Computed values

* α2-Ti3Ga, (0001) biaxial strain, ε∥ = +1.5%, ε⊥ = 0: r²SCANh computed bandgap energy 0.00 eV
* nickel molybdenum oxide (Ni2Mo3O8) in P6_3mc, #186, compare: mixture: RPBE against the same mixture RPBE formation energy with respect to the mixture of competing phases -64 meV/atom
* NbW2CN2 in P-6m2, #187: PET-OMat-S (machine-learned potential) E_form -0.59 eV/atom
* GdPdBi in F-43m: DFT-r2SCAN computed minimum direct energy gap 0.23 eV [expt.: band gap = 0.08 eV (polycrystal, Arrhenius slope of high-temperature resistivity)]
* titanium indium nitride (Ti3InN) in Pm-3m, #221: PBEsol, from the Fermi surface direction-averaged plasma frequency 1.55 eV
* LaSc3S6 in C2/m: DFT-r2SCAN E_form -2.28 eV/atom
* cadmium zinc telluride (Cd2ZnTe3) in I-4m2, #119, under uniaxial strain of -1% in the [001] direction: DFT-PBEsol lowest q = 0 optical phonon frequency ν_opt (minus sign if imaginary) 29.47 1/cm
* Mg2Ti2NbN5 in I41/a: DFT-r2SCAN E_form -1.50 eV/atom
* scandium vanadium silicide (ScV2Si2) in I4/mmm, #139: DFT-PBE mass density 4.35 g/cm3, decomposition energy (negative if stable) 99 meV/atom, cohesive energy 5.39 eV/atom, electronic DOS g(EF) 0.44 per eV per atom
* wolframite-type MgMoO4: DFT-PBE E_form -2.28 eV/atom [expt.: MgMoO4 (C2/m): formation enthalpy = -329.9 kcal/mol (298 K)]
* 1T-Ta2CS2: r²SCAN+rVV10 mass density 9.08 g/cm3, cohesive energy 7.19 eV/atom, electronic DOS g(EF) 0.26 per eV per atom
* Cs2KInBr6 in Fm-3m: r²SCAN+rVV10 mass density 4.00 g/cm3, decomposition energy (negative if stable) 24 meV/atom, cohesive energy 3.06 eV/atom
* half-Heusler TiNiSn in F-43m, #216, under an applied pressure of 2.5 GPa: MACE-MPA-0 (machine-learned potential) average volume per atom 17.2 Å³/atom [expt.: TiNiSn (F-43m) at ambient pressure: volume = 17.44 Å³/atom (diffraction)]
* sodium chromium oxide (NaCrO2) in C2/m, #12: DFT (LDA) (remark: doubtful: it includes the strain energy of another functional's geometry) E_form -2.16 eV/atom [expt.: NaCrO2 (R-3m): formation enthalpy = -876.5 kJ/mol (298 K, Kubaschewski's thermochemical tables)]
* tantalum hydride (TaH2) in Fm-3m, #225: DFT-r2SCAN mass density 13.25 g/cm3, decomposition energy (negative if stable) 46 meV/atom, cohesive energy 4.30 eV/atom, electronic DOS g(EF) 0.35 per eV per atom
* chromium fluoride (CrF4) in I4_1md, #109: DFT-r2SCAN mass density 3.56 g/cm3, decomposition energy (negative if stable) 11 meV/atom, cohesive energy 4.09 eV/atom [expt.: CrF4 (amorphous): density = 2.89 g/cm³]
* indium gallium aluminum antimonide (In2GaAl2Sb5) in Imm2, #44, (100) face, d_slab = 4.5 Å: DFT-PBE surface EA 3.78 eV
* NbSiAs in P4/nmm, #129, under an applied pressure of 2 GPa: DFT-r2SCAN average volume per atom 16.0 Å³/atom [expt.: NbSiAs (P4/nmm) at ambient pressure: volume = 16.04 Å³/atom (diffraction)]
* Si: the Si(001) surface with 1 C, 3 O and 2 H added, structure c2b8c0: PBEsol energy change from the start -5.45 eV
* AuCu3-type ScGa3, lattice fixed to that of ScAl3: DFT-PBEsol D(E) averaged from about 0.2 eV below to about 0.2 eV above EF 0.435 states/eV per atom, intraband plasma frequency ωp (isotropic average) 7.006 eV, ρ × λ (directional average) 8.769 10⁻¹⁶ Ω m²
* BN in F-43m, at 8 GPa: GW (G₀W₀@PBEsol) computed bandgap energy 6.08 eV [expt.: BN (cubic, F-43m) at ambient pressure: band gap = 6.0 eV (uncertainty 0.5 eV, X-ray emission spectra)]
* Cs2Pa(O2)F5 in C2/c, #15: r²SCAN+rVV10 mass density 5.63 g/cm3, decomposition energy (negative if stable) 56 meV/atom, cohesive energy 5.11 eV/atom
* aluminum chromium oxide (AlCrO3) in R-3, #148: r²SCAN+rVV10 computed minimum direct energy gap 3.41 eV
* perovskite KZnF3: DFT-PBEsol VRH shear modulus G 36.62 GPa, Young's modulus (Voigt–Reuss–Hill average) 95.38 GPa, C11 138.0 GPa, C12 51.63 GPa, C44 32.79 GPa [expt.: shear modulus = 39.2 GPa (cubic perovskite, 295 K, Hill average of measured single-crystal elastic constants, ultrasonic pulse), C11 = 134.5 GPa, C12 = 52.7 GPa, C44 = 38.1 GPa]